DFT results

compound & symmetry & system & functional & remark & mean atomic volume [Å³/atom] & observed \\
\hline
GaAl2B2N5 & Imm2, #44 & P = 8 GPa & r²SCAN & - & 8.4 & - \\
Pd2InO4 & I41/a, #88 & - & r²SCAN & - & 11.3 & - \\
WRuIr2 & Cmcm, #63 & - & r²SCAN & - & 14.3 & - \\
NdCoSi & P4/nmm, #129 & - & r²SCAN & - & 19.0 & - \\
digallium triselenide (Ga2Se3) & Cmc21, #36 & - & r2SCAN+D3(BJ) & - & 23.2 & Ga2Se3 (Cc): volume 24.56 Å³/atom (diffraction) \\
TaAu5 & C2/m, #12 & P = 9 GPa & EAM (force field) & doubtful: it relaxed to a cell whose proportions differ from the given one's by over 8% & 16.5 & - \\
Cd3HgZn2Te6 & Cm, #8 & - & r²SCAN & - & 32.9 & - \\
NaAgO2 & C2/m, #12 & - & PBEsol+D3 & - & 12.6 & - \\
Mg2NiRh5B2 & P4/mbm & - & r²SCAN & - & 12.4 & - \\
CsMn2PdBr8 & P-1, #2 & - & r2SCAN+U+rVV10 & - & 29.9 & - \\
AuIn2 & I4/mcm & - & r²SCAN & - & 22.3 & AuIn2 (Fm-3m): volume 22.91 Å³/atom (diffraction) \\
YInW2O8 & P-3m1, #164 & - & r²SCAN & - & 19.3 & - \\